Computed values

r²SCAN+rVV10 predicts that a-B0.66Ba0.17Si0.17O1.5 (remark: a learned potential made the glass) has a speed of sound (longitudinal) of 4.51 km s⁻¹ and a transverse elastic wave velocity of 2.44 km s⁻¹.
SCAN predicts that C15 ZrZn2 has a longitudinal sound speed cl of 5.42 km s⁻¹, a speed of sound (shear) of 3.18 km s⁻¹ and a θ_Debye of 414 K. Experimentally, ZrZn2 (Fd-3m) has a Debye temperature of 327 K (cubic Laves, MgCu2 type, calorimetric, low-temperature heat capacity).
AM05 gives alpha-SnS a longitudinal sound speed cl of 3.41 km s⁻¹, a speed of sound (shear) of 2.05 km s⁻¹ and a θ_Debye of 230 K. Measurements on it find a longitudinal speed of sound of 3715 m/s, or 3.715 km/s (ultrasonic pulse echo), a transverse speed of sound of 1701 m/s (ultrasonic pulse echo) and a Debye temperature of 300 K (orthorhombic layer, calorimetric, three-dimensional Debye fit over narrow temperature range).
vdW-DF-cx predicts that hcp Hf has a longitudinal sound speed cl of 3.73 km s⁻¹, a speed of sound (shear) of 2.03 km s⁻¹ and a θ_Debye of 242 K. In experiments on Hf (P63/mmc), the longitudinal speed of sound is 3671 m/s, the transverse speed of sound is 2000 m/s (hcp) and the Debye temperature is 252 K (compiled low-temperature limit).